[r2SCAN] ThFe4Al8 (#139): average QTAIM charge of Th = 1.43 e, average QTAIM charge of Fe = -1.52 e, average QTAIM charge of Al = 0.58 e
[PET-OMat-S (machine-learned potential)] MgCd5S2Te4 (#156): ΔEf = -0.57 eV per atom
[HSE06 with spin–orbit coupling] AlxGa1−xN (x = 0.4375)/GaN, pseudomorphic on GaN(10−10): CBM of GaN relative to Al0.4375Ga0.5625N = -0.427 eV, calculated band gap Eg of Al0.4375Ga0.5625N = 3.91 eV, calculated band gap Eg of GaN = 3.22 eV
[r2SCAN] TlHIF7 (#2): E_hull = 0.0 meV/atom, cohesive energy (E_coh) = 2.95 eV per atom, crystal density = 5.09 g/cm3, heat of formation with spin-orbit effects included = -1.734 eV per atom
[PBEsol+D3] KLi2Sb (#59): CBM effective mass = 0.28 m0
[r2SCAN+rVV10] Sr3Ca3As4P2 (#189), at 600 K: median MFP of heat-carrying phonons = 18 nm, median group speed of heat-conducting phonon modes = 2.7 km s⁻¹, median lifetime of heat-carrying phonons = 6.3 ps
[r2SCAN] LuTaB4 (#71): interband ε2 at 0.5 eV = 27, interband ε2 at 0.75 eV = 32, interband ε2 at 1 eV = 35, interband ε2 at 1.25 eV = 35, interband ε2 at 1.5 eV = 27, interband ε2 at 2 eV = 20
[r2SCAN+rVV10] SbTe (#164): ΔEf = -0.11 eV per atom
[r2SCAN] CeB2C2 (P4/mbm): number of 5d electrons per cerium atom in filled states = 1.8, occupied Ce 5d band centre relative to EF = -4.12 eV, number of 4f electrons per cerium atom in filled states = 1.2, occupied Ce 4f band centre relative to EF = -0.55 eV, number of 2p electrons per boron atom in filled states = 2.2, number of 2p electrons per carbon atom in filled states = 3.3
[r2SCAN+U] Y2NiFeO6 (#14): C46 = 3.0 GPa
[r2SCAN] Ni2B (#62): dNN(Ni–B) = 2.02 angstrom
[r2SCAN] Ba3Zn2Sn4 (C2/m): dNN(Zn–Sn) = 2.64 angstrom, dNN(Ba–Sn) = 3.60 angstrom, dNN(Ba–Zn) = 3.62 angstrom
[r2SCAN+rVV10] Cd3AsBrCl2 (Pm): atomic volume = 30.0 A^3/atom
[r2SCAN] HfTa5C6 (C2/m): C11 = 612 GPa, C12 = 165 GPa, C13 = 195 GPa, C22 = 616 GPa, C23 = 194 GPa, C33 = 584 GPa
[r2SCAN] Sc3Co2Sn4 (#12): number of 3d electrons per scandium atom in filled states = 1.9, occupied Sc 3d band centre relative to EF = -1.79 eV, number of 3d electrons per cobalt atom in filled states = 7.9, occupied Co 3d band centre relative to EF = -2.10 eV, number of 5s electrons per tin atom in filled states = 1.4, occupied Sn 5s band centre relative to EF = -7.93 eV
[r2SCAN] PbBiAlTiO6 (#160): ΔEf = -2.39 eV per atom
[r2SCAN+rVV10] TaSbF10 (#2) (remark: without LO-TO splitting): highest phonon wavenumber at q = 0 (without LO–TO splitting) = 769 1/cm
[r2SCAN+rVV10] Ti3Sb4 (I-43d): ΔEf = -0.26 eV per atom
[r2SCAN] BaP6N12H4 (#42): modulus of the hydrogen nuclear quadrupole coupling e²Qq/h = 0.236 MHz, highest H NQR frequency = 0.187 MHz
[HSE06 with spin–orbit coupling] BiTeSe3 (#11): intrinsic Seebeck coefficient along the least conductive principal axis at 300 K = -9 μV K⁻¹, intrinsic Seebeck coefficient along the least conductive principal axis at 600 K = -18 μV K⁻¹, intrinsic Seebeck coefficient along the least conductive principal axis at 900 K = -24 μV K⁻¹
[r2SCAN] 2H-WSe2, vacancy–Ta complex (VW–TaW) (remark: at or just beyond a band edge in HSE06): (0/1+) defect level above the top of the valence band = -0.22 eV
[r2SCAN+rVV10] Na2Y(CO3)2(OH) (C2/c): C11 = 77.8 GPa, C12 = 33.3 GPa, C13 = 31.1 GPa, C22 = 119 GPa, C23 = 40.1 GPa, C33 = 80.1 GPa
[r2SCAN] BaLaGa4 (Immm) (remark: metallic, and in good metals electrons carry most of the heat): B/G ratio = 1.39, longitudinal speed of sound = 4.30 km s⁻¹, transverse elastic wave velocity vt = 2.61 km s⁻¹, average speed of sound = 2.88 km s⁻¹, TD = 289 K, theoretical minimum κL = 0.60 W m-1 K-1
[r2SCAN] Zr8Sn4CN3 (P-3m1): L* = 77, CIELAB a* (+ red, − green) = -2, CIE b* = -3, chroma in the CIE L*a*b* colour space = 3
[r2SCAN] BaCaGa2Si2 (P63/mmc): mean interband ε″ (800–2500 nm) = 13
[r2SCAN] Li2CaTa2O7 (#139): dNN(Ta–O) = 1.88 angstrom, dNN(Li–O) = 2.05 angstrom, dNN(Ca–O) = 2.68 angstrom
[PET-OMat-S (machine-learned potential)] clinosafflorite (CoAs2), -1% uniaxial strain along [010]: average lattice thermal conductivity at 300 K = 20.34 W m-1 K-1, average lattice thermal conductivity of the isotopically pure crystal at 300 K = 20.34 W m-1 K-1; vs experiment: unstrained CoAs2 (P21/c): thermal conductivity = 11.7 W/(m K) (polycrystal, 300 K, total thermal conductivity)
[HSE06] Zn2VN3 (Cmc21), N on Zn's site: (2+/3+) defect level above the top of the valence band = 0.76 eV, (2+/3+) defect level below the bottom of the conduction band = 1.59 eV
[HISS] Cr3Hf2Ta3C8 (#10), +1.5% uniaxial strain along [001]: calculated band-gap energy = 0.00 eV
[r2SCAN] CaSeO3 (#14), at 300 K: κL = 2.9 W m-1 K-1, phonon thermal conductivity of the isotopically pure crystal = 2.9 W m-1 K-1, lattice thermal conductivity κL for 100 nm grains = 2.3 W m-1 K-1, thermal diffusivity α (lattice only) = 1.3 mm²/s, volumetric heat capacity at constant volume = 2.28 MJ/(m³ K), heat-capacity-weighted phonon–phonon linewidth in per cent of frequency = 2.6
[r2SCAN+rVV10] Sc7GaI12 (#148): calculated band-gap energy = 0.10 eV
[r2SCAN] CuZn15 (#187): interband ε2 at 0.5 eV = 44, interband ε2 at 0.75 eV = 21, interband ε2 at 1 eV = 22, interband ε2 at 1.25 eV = 25, interband ε2 at 1.5 eV = 57, interband ε2 at 2 eV = 52